- ZnIn2O2Se2 in C2: HSE06 ΔH<sub>f</sub> -0.97 eV per atom
- Co6Zn3Al2Ga in Cmmm: PBEsol ΔH<sub>f</sub> -0.28 eV per atom
- Ta<sub>2</sub>V<sub>3</sub>Co in R-3m: BEEF-vdW ΔH<sub>f</sub> -0.17 eV per atom
- Na<sub>2</sub>BaFeV<sub>2</sub>O<sub>8</sub> in C2/m: r²SCAN+U ΔH<sub>f</sub> -2.47 eV per atom
- Fr<sub>2</sub>TaF<sub>7</sub> in C2/c: r²SCAN ΔH<sub>f</sub> -3.41 eV per atom
- CaRhP in P-6m2: LDA ΔH<sub>f</sub> -1.03 eV per atom
- SmAgO<sub>2</sub> in R-3m: HSEsol ΔH<sub>f</sub> -2.30 eV per atom
- CdGe<sub>2</sub>I<sub>6</sub> in C2/m: SCAN+rVV10 ΔH<sub>f</sub> -0.67 eV per atom
- InGa2Al2As5 in Imm2: PET-OMAD-S (machine-learned potential) ΔH<sub>f</sub> -0.33 eV per atom
- MgAl<sub>10</sub>O<sub>16</sub> in R3m: r²SCAN ΔH<sub>f</sub> -3.27 eV per atom
- ordered K<sub>1.25</sub>Na<sub>0.75</sub>O in Imm2: SevenNet-0+D3(BJ) (machine-learned potential) ΔH<sub>f</sub> -1.17 eV per atom
- SrSi<sub>2</sub> in P6<sub>3</sub>/mmc: r²SCAN ΔH<sub>f</sub> -0.39 eV per atom [experiment: SrSi2 (I41/amd): formation enthalpy -120.9 kJ/mol (298 K, Knudsen effusion mass spectrometry and weight loss)]